Rb2LiGaF6 (space group R-3m) / DFT-HSE06 / calculated band gap 8.89 eV
rhenium nitride tetrachloride (space group I4, tetragonal) / DFT-HSE06 / calculated band gap 1.90 eV
FrLiAm2O4 (space group Cmcm, orthorhombic) / DFT-r2SCAN / calculated band gap 0.00 eV
Ti2Sb3S4 (space group P-1, triclinic) / r2SCAN+D3 / calculated band gap 0.00 eV
Hf5Si3 (space group I4/mcm, tetragonal) / DFT-r2SCAN / calculated band gap 0.00 eV
chalcopyrite MgSiN2 (space group I-42d) / r2SCAN0 / calculated band gap 5.84 eV [experiment: MgSiN2 (wurtzite-type superstructure, orthorhombic, Pna21): band gap 5.6 eV (powder, X-ray absorption and emission spectroscopy)]
BaPo (space group Fm-3m), (110) surface, 10.0 Å film / sX-LDA / calculated band gap 1.67 eV
NiCr2Ti3(PO4)6 (space group P1, triclinic) / DFT-HSE06 / calculated band gap 1.88 eV
BaZrSi2O7 (space group C2, monoclinic) / DFT-r2SCAN / calculated band gap 4.91 eV
LaCe2UO8 (space group Pmmm, orthorhombic) / DFT-HSE06 / calculated band gap 2.18 eV
InGaAlBAs4 (space group I-4) / HISS / calculated band gap 1.88 eV
SnSTe (space group Aem2) / DFT-HSE06 / calculated band gap 0.00 eV
columbite titanium dioxide / r2SCANh / calculated band gap 3.94 eV [experiment: TiO2 (Pbcn): optical gap 3.18 eV (nanostructure, roughly, taken as an indirect gap, at an unstated temperature, by EELS and diffuse reflectance, on a nanocrystalline powder)]
HgIn4Te3 (space group P2/c, monoclinic) / HSEsol / calculated band gap 0.00 eV
LaGa2Al2 (space group Fmmm, orthorhombic) / HSE12s / calculated band gap 0.00 eV
C15H12FN3O2 (space group P-1, triclinic) / DFT-HSE06 / calculated band gap 3.63 eV
HfTiFe4 (space group F-43m) / DFT-HSE06 / calculated band gap 0.00 eV
LiScCoSb (space group F-43m, cubic) / DFT-HSE06 / calculated band gap 1.31 eV
Ti2NbAl9 (space group Immm, orthorhombic) / HSE12s / calculated band gap 0.00 eV
Cd4SSe3 (space group Pm), +1.6% biaxial strain in the (001) plane, other dimensions held / DFT-HSE06 / calculated band gap 1.53 eV
Sr3Cu2Sc2O5S2 (space group I4/mmm, tetragonal), r2SCAN-optimized structure / LC-ωPBE / calculated band gap 8.06 eV [experiment: band gap 3.3 eV (polycrystal, 295 K, diffuse reflectance)]
HfTi4Se10 (space group P-3m1) / r2SCAN+D3(BJ) / calculated band gap 0.00 eV
Rb3AuSeS (space group R3c, rhombohedral), lattice parameters set to K3AuSeS values / TPSSh / calculated band gap 3.33 eV
CaLaGaGeTe2 (space group R-3m, rhombohedral) / DFT-r2SCAN / calculated band gap 0.00 eV
Na21CdZr12O35(NO2) (space group Pm, monoclinic) / DFT-HSE06 / calculated band gap 4.29 eV
calcium peroxide (space group C2/c, monoclinic), (010) surface plane, 5.3 Å thick film / WC / calculated band gap 1.88 eV
RbOs2O8 (space group P-1, triclinic) / DFT-HSE06 / calculated band gap 0.00 eV
Pd3Te4 (space group C2/m) / DFT-PBEsol / calculated band gap 0.00 eV [experiment: Pd1.5Te2 (alloy): band gap 0 eV (a metal, no gap)]
NbCo3B2 (space group P6/mmm, hexagonal) / DFT (LDA) / calculated band gap 0.00 eV
Mn2Hg2SeTe3 (space group Cm) / PBEsol+DMFT / calculated band gap 0.23 eV
Y5AgSe4 (space group C2/m, monoclinic) / v2-sregTM / calculated band gap 0.00 eV
CdGaPS (space group R3m, rhombohedral) / GW (G0W0@r2SCAN) / calculated band gap 2.29 eV